DFT results

## InSiTe$_3$(0001) grown on SrO(100)
r²SCAN+rVV10 results
work of separation (WoS): 0.347 J/m2
shortest film–substrate distance: 3.51 angstrom
interfacial dipole energy: 0.887 eV

## Ti$_6$Ga$_2$C in #164, (02$\bar{2}$1) face
r2SCAN results
work function Φ: 4.0 eV

## Y3Ga5O12 in Ia-3d
r2SCAN results
static relative permittivity: 12
experimental value: static permittivity 11.56 (microwave dielectric ceramic)

## K2NiF4-type Ba$_2$RuO$_4$
r2SCAN results
remark: the magnetic order is undecided
largest atom-resolved magnetic moment: 1.14 μ_B
volume magnetization μ$_{0M}$: 0.22 T
abs((N_↑ − N_↓)/(N_↑ + N_↓)) at E$_F$: 92 %
min(E$_{non}$-FM) − E$_{FM}$: 2 meV per magnetic atom

## Ca4Hf3TiO11 in Pm
PBEsol results
average DOS within approximately ±0.4 eV of the Fermi level: 0.229 states/eV per atom

## Fe$_3$CoNi$_4$ in #160
PBEsol results
unit cell dimension a: 2.454 angstrom
lattice parameter c: 48.51 angstrom

## scandium zirconate in #1
r2SCAN results
remark: signs depend on the cell's orientation
Pockels tensor component r$_{22}$: 0.41 pm/V
Pockels tensor component r$_{32}$: -0.37 pm/V
Pockels tensor component r$_{11}$: 0.31 pm/V
Pockels tensor component r$_{12}$: -0.26 pm/V
Pockels tensor component r$_{33}$: 0.18 pm/V
Pockels tensor component r$_{43}$: -0.17 pm/V

## NbO in Pm-3m, (100) surface
RPBE results
E$_{ads}$(N) from RPBE: -1.60 eV

## NbCo$_3$Si$_2$ in #123
TM results
average DOS within approximately ±0.2 eV of the Fermi level: 0.440 states/eV per atom
spin polarization around the Fermi energy: 43.26 %
largest on-site spin moment: 0.562 μ_B

## beta-GaAlO$_3$
r2SCAN results
r2SCAN gap without SOC: 3.99 eV
experimental value: GaAlO3 (alloy, R-3c): band gap 6.45 eV (film, XPS energy-loss onset)

## HfTi$_2$ in #191
r2SCAN results
Fermi-level density of states: 0.57 per eV per atom

## Sb4S3 in Pnma
r2SCAN results
E$_f$: -0.2 eV per atom